Calculated properties

Br6LiRb2Sc in No. 225 / HSE06 / computed band gap: 4.34 eV
Fe2WCSn in P4/mmm, on the lattice of Fe2CrCSn / r2SCAN / mean density of states in a window of roughly ±0.2 eV centred on E_F: 0.511 states/eV per atom / spin polarization ratio near the Fermi energy: -60.07 % / G_Hill: 123.8 GPa / VRH Young's modulus: 319.5 GPa / elastic modulus C11: 417.1 GPa / elastic modulus C12: 187.3 GPa
zircon-type O4TbV / r²SCAN+rVV10 / isotropic shear modulus: 53.1 GPa / effective isotropic Young modulus Y: 142 GPa / effective isotropic Poisson ratio: 0.340 / elastic modulus C11: 272 GPa / elastic modulus C12: 51.9 GPa / elastic modulus C13: 91.4 GPa; vs experiment: C11 240 GPa, C12 55 GPa
Bi4CaTi3 in No. 69 / r2SCAN / plasma energy: 2.41 eV / Fermi-surface rms average of v_F: 4.03 ×10⁵ m/s / product of electrical resistivity ρ and carrier mean free path λ: 34.5 ×10⁻¹⁶ Ω m² / ω_p,min: 0.56 eV / max. plasma freq.: 2.96 eV / product of bulk resistivity and mean free path (ρ_0λ) along the optimal axis: 23.3 ×10⁻¹⁶ Ω m²
YHfCoAs2 in P63mc, (11-20) surface, 8.0 Å film / r²SCAN+rVV10 (remark: doubtful: it includes the strain energy of another functional's geometry) / surface energy γ: 1.95 J/m2
AgO2Y in No. 194 / r2SCAN / computed band gap: 2.89 eV
BFeY in No. 129 / r²SCAN+rVV10 / magnetization M: 0.54 μB per atom
Ca2CuNi3 in No. 166 / r2SCAN / ρλ product along the least favorable axis: 13.8 ×10⁻¹⁶ Ω m²
CuRb2S4V in No. 70, evaluated at temperature T = 600 K / r²SCAN+rVV10 / a-axis lattice thermal conductivity: 1.1 W/mK / κ_L along b: 0.47 W/mK / κ_ph ∥ c: 0.34 W/mK
Ba8BiP4 in No. 12 / r²SCAN+rVV10 / bulk modulus: 18 GPa
junitoite (CaZn2Si2O7·H2O) / r2SCAN / Zn quadrupolar coupling magnitude: 9.18 MHz / position of the highest-frequency peak in the zinc NQR spectrum: 2.53 MHz / electric field gradient (EFG) V_zz at hydrogen nuclei: 3.53 ×10²¹ V/m² / EFG asymmetry parameter η at the H site: 0.14 / H quadrupolar coupling magnitude: 0.244 MHz / position of the highest-frequency peak in the hydrogen NQR spectrum: 0.192 MHz
RbTaTe3 in No. 194 / r²SCAN+rVV10 / Re ε_r at 633 nm wavelength: -1.1 / ε″(633 nm): 7.6
HfSnTa in No. 129 / r2SCAN / computed band gap: 0.00 eV
Ga4O7Sr in No. 31, holes / HSE06 with spin–orbit coupling / Seebeck coefficient (1e+18 cm⁻³ doping, 600 K): 786 μV K⁻¹ / Seebeck coefficient (1e+19 cm⁻³ doping, 600 K): 588 μV K⁻¹ / Seebeck coefficient (1e+20 cm⁻³ doping, 600 K): 389 μV K⁻¹ / Seebeck coefficient (1e+21 cm⁻³ doping, 600 K): 188 μV K⁻¹
FeRh4AgGa2 in P4/mmm / PBEsol+DMFT / largest long-lived d-shell local moment in the paramagnetic state: 2.975 Bohr magnetons / largest instantaneous d-shell magnetic moment: 3.113 Bohr magnetons
BiCs2SbTe4 in No. 6, superlattice with 2/2 periodicity / HSE06 / m_e*: 0.16 m_e